Calculated properties

cubic LiCu₃ in #221 by PBEsol -> mean linear thermal expansion coefficient at 300 K 17.50 10⁻⁶/K, mean Grüneisen parameter at 300 K 1.756, heat capacity at constant pressure at 300 K 92.20 J/(mol K), entropy at 298.15 K 113.68 J/(mol K)
AlGaP2 in P-4m2 by PBEsol -> mean linear thermal expansion coefficient at 300 K 3.871 10⁻⁶/K, mean Grüneisen parameter at 300 K 0.575, heat capacity at constant pressure at 300 K 85.04 J/(mol K), entropy at 298.15 K 95.08 J/(mol K)
tetragonal Cu₂AlGaSe₄ in #82 by PET-OMAD-S (machine-learned potential) -> mean linear thermal expansion coefficient at 300 K 7.217 10⁻⁶/K, mean Grüneisen parameter at 300 K 0.819, heat capacity at constant pressure at 300 K 187.60 J/(mol K), entropy at 298.15 K 284.56 J/(mol K)
rock-salt SnTe in #225 by PBEsol -> mean linear thermal expansion coefficient at 300 K 18.39 10⁻⁶/K, mean Grüneisen parameter at 300 K 2.018, heat capacity at constant pressure at 300 K 50.86 J/(mol K), entropy at 298.15 K 99.88 J/(mol K); vs measured: linear thermal expansion coefficient = 21.3 10⁻⁶/K (298 K), heat capacity = 12 cal/(mol K) (NaCl type, 300 K), standard entropy = 100 J/(mol K) (298.15 K)
monoclinic Cd₃HgS₄ in #8 by PET-OMAD-S (machine-learned potential) -> mean linear thermal expansion coefficient at 300 K 2.088 10⁻⁶/K, mean Grüneisen parameter at 300 K 0.241, heat capacity at constant pressure at 300 K 186.16 J/(mol K), entropy at 298.15 K 309.44 J/(mol K)
Pb in Fm-3m by PET-OMAD-S (machine-learned potential) -> mean linear thermal expansion coefficient at 300 K 31.50 10⁻⁶/K, mean Grüneisen parameter at 300 K 2.679, heat capacity at constant pressure at 300 K 26.73 J/(mol K), entropy at 298.15 K 64.95 J/(mol K); vs measured: linear thermal expansion coefficient = 29.3 10⁻⁶/K (fcc, 293 K), Grüneisen parameter = 2.73 (298 K, from thermal expansion data), heat capacity = 26.5 J/(mol K) (fcc, 298 K), standard entropy = 64.81 J/(mol K) (cubic, 298 K)
AlB2-type ZrB₂ by PBEsol -> mean linear thermal expansion coefficient at 300 K 4.652 10⁻⁶/K, mean Grüneisen parameter at 300 K 1.328, heat capacity at constant pressure at 300 K 48.18 J/(mol K), entropy at 298.15 K 34.92 J/(mol K); vs measured: linear thermal expansion coefficient = 6.98 10⁻⁶/K (AlB2 type, 298 to 1773 K), heat capacity = 48.6 J/(mol K) (298 K), standard entropy = 35.9 J/(mol K) (298 K)
rock-salt LiCl in #225 by PBEsol -> mean linear thermal expansion coefficient at 300 K 40.92 10⁻⁶/K, mean Grüneisen parameter at 300 K 1.853, heat capacity at constant pressure at 300 K 48.98 J/(mol K), entropy at 298.15 K 57.46 J/(mol K); vs measured: linear thermal expansion coefficient = 44.76 10⁻⁶/K (cubic, X-ray lattice constants), Grüneisen parameter = 1.639 (rock salt, 300 K), heat capacity = 48 J/(mol K) (298.15 K, evaluated compilation), standard entropy = 59.3 J/(mol K) (cubic, 298 K)
Ba2TeS in P4/mmm by PET-OMAD-S (machine-learned potential) -> mean linear thermal expansion coefficient at 300 K 22.23 10⁻⁶/K, mean Grüneisen parameter at 300 K 2.255, heat capacity at constant pressure at 300 K 102.24 J/(mol K), entropy at 298.15 K 191.96 J/(mol K)
tetragonal InBN₂ in #115 by PET-OMAD-S (machine-learned potential) -> mean linear thermal expansion coefficient at 300 K 5.521 10⁻⁶/K, mean Grüneisen parameter at 300 K 1.306, heat capacity at constant pressure at 300 K 64.72 J/(mol K), entropy at 298.15 K 54.76 J/(mol K)
CsCl-type NiAl, under 7.5 GPa by PBE -> mean linear thermal expansion coefficient at 300 K 10.30 10⁻⁶/K, mean Grüneisen parameter at 300 K 1.844, heat capacity at constant pressure at 300 K 45.38 J/(mol K), entropy at 298.15 K 49.70 J/(mol K); vs measured: NiAl (B2 (CsCl type), Pm-3m) at ambient pressure: linear thermal expansion coefficient = 15.1 10⁻⁶/K; NiAl (Pm-3m) at ambient pressure: heat capacity = 45.9 J/(mol K) (300 K); NiAl (cubic, Pm-3m) at ambient pressure: standard entropy = 54.1 J/(mol K) (298 K)
L12 Pd₃Au in #221 by PBEsol -> mean linear thermal expansion coefficient at 300 K 10.63 10⁻⁶/K, mean Grüneisen parameter at 300 K 2.328, heat capacity at constant pressure at 300 K 101.52 J/(mol K), entropy at 298.15 K 150.52 J/(mol K)
cubic HfZr₃C₄ in #221 by PET-OMAD-S (machine-learned potential) -> mean linear thermal expansion coefficient at 300 K 4.609 10⁻⁶/K, mean Grüneisen parameter at 300 K 1.244, heat capacity at constant pressure at 300 K 153.28 J/(mol K), entropy at 298.15 K 145.04 J/(mol K)
CsCl-type IrAl by PBEsol -> mean linear thermal expansion coefficient at 300 K 7.702 10⁻⁶/K, mean Grüneisen parameter at 300 K 2.071, heat capacity at constant pressure at 300 K 45.42 J/(mol K), entropy at 298.15 K 54.48 J/(mol K)
cubic Ba₃SrTe₄ in #221 by PET-OMAD-S (machine-learned potential) -> mean linear thermal expansion coefficient at 300 K 18.06 10⁻⁶/K, mean Grüneisen parameter at 300 K 1.718, heat capacity at constant pressure at 300 K 202.32 J/(mol K), entropy at 298.15 K 400.24 J/(mol K)
rock-salt KF by PET-OMAD-S (machine-learned potential) -> mean linear thermal expansion coefficient at 300 K 38.18 10⁻⁶/K, mean Grüneisen parameter at 300 K 1.713, heat capacity at constant pressure at 300 K 50.18 J/(mol K), entropy at 298.15 K 68.26 J/(mol K); vs measured: linear thermal expansion coefficient = 31 10⁻⁶/K (rock-salt), Grüneisen parameter = 1.52 (NaCl structure, from thermal data), heat capacity = 49.1 J/(mol K) (298 K), standard entropy = 66.6 J/(mol K) (298 K)